Computed values

Q: What does PBEsol+DMFT at 600 K with a fixed double counting, paramagnetic give for B7Fe2 (Pbam, #55)?
A: The paramagnet's gap by DMFT is 0.0 eV, the mass enhancement by DMFT is 1.51, the electronic heat capacity coefficient γ by DMFT, per formula unit is 18.6 mJ/(mol K²), the largest instantaneous local moment along one axis by DMFT is 1.74 μB and the paramagnet's largest lasting local moment along one axis by DMFT is 0.41 μB.

Task: estimate the PBEsol+DMFT at 600 K with a fixed double counting, paramagnetic result for FeRh3Bi12 (R-3) (double counting: fixed, kelvin: 600).
Answer: paramagnet's gap by DMFT 0.0 eV, mass enhancement by DMFT 1.60, electronic heat capacity coefficient γ by DMFT, per formula unit 40.9 mJ/(mol K²), paramagnet's largest lasting local moment along one axis by DMFT 1.20 μB and largest instantaneous local moment along one axis by DMFT 1.98 μB

Task: estimate the PBEsol+DMFT at 600 K with a fixed double counting, paramagnetic result for FeMn7 (Fm-3m, #225).
Answer: paramagnet's gap by DMFT 0.0 eV, largest instantaneous local moment along one axis by DMFT 3.41 μB and lasting local moment by DMFT 3.13 μB

Task: estimate the r2SCAN+DMFT at 600 K with a fixed double counting, paramagnetic result for Al2Co13Y3 (Cmmm, #65) (double counting: fixed, bands: r2scan, kelvin: 600).
Answer: paramagnet's gap by DMFT 0.0 eV, paramagnet's largest lasting local moment along one axis by DMFT 0.69 μB and largest instantaneous local moment along one axis by DMFT 1.52 μB

Q: What does r2SCAN+DMFT at 600 K with a fixed double counting, paramagnetic give for CaNi3Zn2 (Cmmm) (double counting: fixed, bands: r2scan, kelvin: 600)?
A: The paramagnet's gap by DMFT is 0.0 eV, the mass enhancement by DMFT is 1.27, the electronic heat capacity coefficient γ by DMFT, per formula unit is 6.5 mJ/(mol K²), the paramagnet's largest lasting local moment along one axis by DMFT is 0.05 μB and the largest instantaneous local moment along one axis by DMFT is 0.92 μB.

Q: What does r2SCAN+DMFT at 600 K with a fixed double counting, paramagnetic give for Al7Cr8CuRu16 (Fm-3m, #225) (double counting: fixed, bands: r2scan, kelvin: 600)?
A: The paramagnet's gap by DMFT is 0.0 eV, the paramagnet's largest lasting local moment along one axis by DMFT is 1.01 μB and the largest instantaneous local moment along one axis by DMFT is 2.15 μB.

Task: estimate the r2SCAN+DMFT at 600 K with a fixed double counting, paramagnetic result for L21 Co2GeMn (double counting: fixed, kelvin: 600).
Answer: paramagnet's gap by DMFT 0.0 eV, paramagnet's largest lasting local moment along one axis by DMFT 3.35 μB and largest instantaneous local moment along one axis by DMFT 3.55 μB
Measurements on Co2GeMn (L21 Heusler, Fm-3m) find a band gap of 0 eV (metallic, no gap).

Q: What does PBEsol+DMFT at 600 K with a fixed double counting, paramagnetic give for MnRu3 (P63/mmc)?
A: The paramagnet's gap by DMFT is 0.0 eV, the mass enhancement by DMFT is 1.58, the electronic heat capacity coefficient γ by DMFT, per formula unit is 15.6 mJ/(mol K²), the largest instantaneous local moment along one axis by DMFT is 2.42 μB and the paramagnet's largest lasting local moment along one axis by DMFT is 0.98 μB.

Task: estimate the r2SCAN+DMFT at 600 K with a fixed double counting, paramagnetic result for CoNi5 (F-43m, #216) (double counting: fixed, bands: r2scan, kelvin: 600).
Answer: paramagnet's gap by DMFT 0.0 eV

Task: estimate the PBEsol+DMFT at 600 K with a fixed double counting, paramagnetic result for GaGeTi (Cmcm, #63).
Answer: paramagnet's gap by DMFT 0.0 eV, mass enhancement by DMFT 1.16, electronic heat capacity coefficient γ by DMFT, per formula unit 4.4 mJ/(mol K²), largest instantaneous local moment along one axis by DMFT 1.64 μB and paramagnet's largest lasting local moment along one axis by DMFT 0.14 μB

Task: estimate the PBEsol+DMFT at 600 K, paramagnetic result for CrMnN2Ta2 (P4mm, #99) (double counting: following, bands: pbesol, kelvin: 600).
Answer: paramagnet's gap by DMFT 0.0 eV, mass enhancement by DMFT 2.48, electronic heat capacity coefficient γ by DMFT, per formula unit 42.0 mJ/(mol K²), lasting local moment by DMFT 1.60 μB and instantaneous local moment by DMFT 2.41 μB

Q: What does PBEsol+DMFT at 600 K, paramagnetic give for MnTh2CN2 (Immm) (double counting: following, bands: pbesol, kelvin: 600)?
A: The paramagnet's gap by DMFT is 0.0 eV, the lasting local moment by DMFT is 2.73 μB and the instantaneous local moment by DMFT is 3.09 μB.